When rocksalt KF is calculated with PET-OMAD-S (machine-learned potential), the αV/3 (300 K) is 38.13 ppm/K, the Grüneisen parameter at 300 K is 1.712, the heat capacity at constant pressure (300 K) is 50.18 J/(mol K) and the S at 298.15 K is 68.24 J/(mol K). When it is measured, the linear thermal expansion coefficient is 31.7 10⁻⁶/K (295 K, compiled room-temperature measurements), the Grüneisen parameter is 1.52 (295 K, quoted experimental value), the heat capacity is 49.04 J/(mol K) (298 K) and the standard entropy is 66.5 J/(mol K) (NaCl type, 298 K).

We ran PBEsol, quasi-harmonic to first order, at constant pressure, with the electrons' part, if any on Pd3Ga7 (space group No. 229) and found that its constant-pressure heat capacity at 300 K calculated with PBEsol is 246 J/(mol K).

We ran PBEsol on Al4AsN3 (space group P-43m) and found that its αV/3 (300 K) is 4.411 ppm/K, its Grüneisen parameter at 300 K is 0.828, its heat capacity at constant pressure (300 K) is 148.08 J/(mol K) and its S at 298.15 K is 126.80 J/(mol K).

When Ca3In2N4 (space group No. 58) is calculated with a learned potential, harmonic, at constant volume, on a structure that the potential relaxed and DFT didn't, the harmonic phonon heat capacity at 298 K calculated with a machine-learned potential is 186.3 J/(mol K).